## YbLa₂H₈ (space group No. 71)
r²SCAN results
⟨ε2^inter⟩ (800–2500 nm): 3.0

## rock-salt stannous telluride, structure from r2SCAN relaxation
G0W0 from r2SCAN results
theoretical energy band gap: 0.28 eV
measured: band gap 0.18 eV (rock salt)

## Al₂Ni₃Si (space group No. 65)
r²SCAN results
unscreened Drude plasma energy: 5.65 eV
lowest of the three principal unscreened plasma energies: 4.28 eV
lowest plasmon energy: 19.10 eV
solar absorptivity of the opaque material: 44 %
visible light transmittance of a 10 nm film: 28 %
hyperbolic window width: 0.00 eV

## MgZnSn2As4 (space group I-4)
r2SCAN+rVV10 results
electric field gradient Vzz at Mg: -0.05 ×10²¹ V/m²
Mg quadrupolar asymmetry parameter ηQ: 0.00
Mg quadrupolar coupling constant CQ (absolute value): 0.243 MHz
highest nuclear quadrupole resonance frequency of magnesium: 0.073 MHz
electric field gradient Vzz at Zn: 0.45 ×10²¹ V/m²
Zn quadrupolar asymmetry parameter ηQ: 0.00

## double perovskite barium holmium niobate
r²SCAN results
remark: has imaginary modes
electronic part of the relative permittivity (εel): 4.45
refractive index: 2.11
birefringence: 0.000
normal-incidence reflectivity from ε∞: 0.127
high-frequency polarizability α∞: 19.2 Å³ per formula unit
ωLO,max: 702 cm^-1

## AlGa₃Sb₄ (space group No. 215)
r2SCAN+rVV10 results
Ga 4s orbital occupancy per atom: 1.1
occupied Ga 4s band centre relative to the VBM: -6.95 eV
Ga 4p orbital occupancy per atom: 2.0
Al 3p orbital occupancy per atom: 1.9
Sb 5s orbital occupancy per atom: 1.4
occupied Sb 5s band centre relative to the VBM: -9.63 eV

## TiO₂ (101) (P4₂/mnm) with a trigonal CaSb₂O₆ (10-11) overlayer
r2SCAN+rVV10 with HSE06 band edges results
valence band discontinuity ΔEv (positive if higher in the film): -1.27 eV
conduction band discontinuity ΔEc (positive if higher in the film): 0.155 eV

## SrSb₂F₁₂ (space group No. 2), Fᵢ defect, at the allowed chemical potentials that minimize its formation energy
r2SCAN+rVV10 with HSE06 band edges results
E_f(q = +1, EF = E_VBM): 0.66 eV
E_f(q = 0, EF = E_VBM): 1.59 eV
E_f(q = -1, EF = E_VBM): 5.67 eV

## K2CaZr(C2O4)4·8H2O (space group I-4)
r2SCAN+rVV10 results
energy above the convex hull: 35 meV atom⁻¹
atomisation energy per atom: 4.89 eV per atom
density: 2.12 g cm⁻³

## Li4Be3(PO4)3Br (space group P-43n)
r²SCAN results
remark: signs depend on the cell's orientation
ionic contribution to the Pockels coefficient r41: -0.03 pm/V

## mercury(II) selenide, V_Se (q = 0) defect in a sheet, 32-atom supercell
HSE03 results
remark: doubtful
conduction band minimum below the vacuum level: 4.06 eV

## strontium orthogermanate (space group No. 14)
G0W0 from r2SCAN results
theoretical electronic energy gap Eg in the G0W0 approximation: 6.50 eV

## Au₂Ag₂Ca₇ (space group No. 44)
r²SCAN results
E_f: -0.45 eV per atom

## Ba2CuTeO6 (space group I4/mmm)
r²SCAN results
m* of holes parallel to the (001) plane: 2.1 m_e
c-axis hole effective mass: 1.1 m_e

## La3Pd3Al (space group Cmcm)
r²SCAN results
imaginary part of the interband dielectric function at 3 eV: 9.1
imaginary part of the interband dielectric function at 5 eV: 7.2

## amorphous Nb61Si39 oxide
r2SCAN+rVV10 results
remark: a learned potential made the glass; the cells have voids
high-frequency relative permittivity (ε∞): 3.40
static relative permittivity: 12.8

## (101) Sn₂TlBr₅ surface (space group No. 140), outermost layer half a plane of Br, subsurface Br and Sn, from the bulk band edges
r2SCAN+rVV10 results
surface IP: 6.46 eV

## AlPd₁₂Hf₃ (space group No. 123)
r²SCAN results
intensity reflection coefficient at 450 nm: 62 %
intensity reflection coefficient at 550 nm: 62 %
intensity reflection coefficient at 633 nm: 56 %
intensity reflection coefficient at 650 nm: 56 %

## Zr4CAs2N (space group P-3m1)
r²SCAN results
lightness (L*): 73
a*: 3
CIELAB yellow-blue coordinate b*: 0.00
C* (CIELAB color): 3

## CsAs₂Se₃ (space group No. 62), N_Se defect, Wyckoff 8d, x = 0.12, y = 0.51, z = 0.34, optimal growth conditions for forming this defect
r2SCAN+rVV10 with HSE06 band edges results
E_f(q = -1, EF = E_VBM): 3.33 eV

## V₂SrTeO₈ (space group No. 12)
r2SCAN + spin-orbit coupling results
valence-band spin splitting Δv: 0.00 meV
α (VB spin splitting): 0.00 eV Å
spin-splitting energy ΔE (CB): 0.00 meV
CB spin-splitting coefficient α: 0.00 eV Å

## SnBa₃O₄ (space group No. 31), Li_Sn defect
the study of a defect (r2SCAN, against HSE06's band edges, with one trapped carrier's self-interaction removed) results
E_form (mid-gap Fermi level, growth conditions favoring the defect): 0.36 eV

## InPtSr (space group No. 62)
r²SCAN results
Drude plasma frequency: 3.89 eV
square root of the mean-square Fermi velocity: 5.48 ×10⁵ m/s
product of resistivity and mean free path: 19.1 ×10⁻¹⁶ Ω m²
minimum unscreened plasma frequency: 3.40 eV
largest principal plasma frequency: 4.69 eV
electrical resistivity times electron mean free path (ρ·λ) for transport along the best axis: 12.8 ×10⁻¹⁶ Ω m²

## Pb4SSeTe2 (space group Pm)
rVV10 results
remark: without LO-TO splitting
highest phonon wavenumber at q = 0 (without LO–TO splitting): 178 cm^-1

## SnCd₂SiP₄ (space group No. 82), +2.4% biaxial (110) strain at constant perpendicular cell length
PBEsol results
remark: doubtful
average high-frequency dielectric constant: 12.45
zero-frequency electronic refractive index (directional average): 3.529

## HgCl2 (space group Cmc21)
LDA results
electron effective mass: 0.50 m_e

## pyrite-type RuSe₂ (100) with a cubic BN (100) overlayer
r2SCAN+rVV10 with HSE06 band edges results
valence band discontinuity ΔEv (positive if higher in the film): -0.340 eV
conduction band discontinuity ΔEc (positive if higher in the film): 4.23 eV

## LiMgPO4 (space group Pnma)
r2SCAN + spin-orbit coupling results
valence-band spin splitting Δv: 0.00 meV
α (VB spin splitting): 0.00 eV Å
spin-splitting energy ΔE (CB): 0.00 meV
CB spin-splitting coefficient α: 0.00 eV Å

## Y4NiS3 (space group Pm-3m)
r²SCAN results
remark: the magnetic order is undecided
magnetization M: 0.16 μB per atom

## Ti4WC4N (space group R-3m)
r²SCAN results
titanium 3d density of states at the Fermi energy per eV per titanium atom: 0.48
tungsten 5d density of states at the Fermi energy per eV per tungsten atom: 0.56
carbon 2p density of states at the Fermi energy per eV per carbon atom: 0.15
nitrogen 2p density of states at the Fermi energy per eV per nitrogen atom: 0.097

## (111) SnHg₂Th surface (space group No. 225)
r²SCAN results
workfunction: 4.17 eV

## Rh₃Ru₂FeTi₂B₂ (space group No. 55)
r²SCAN results
local magnetic moment on Ti: -0.07 μ_B
local magnetic moment on Fe: 3.39 μ_B
local magnetic moment on Ru: 0.24 μ_B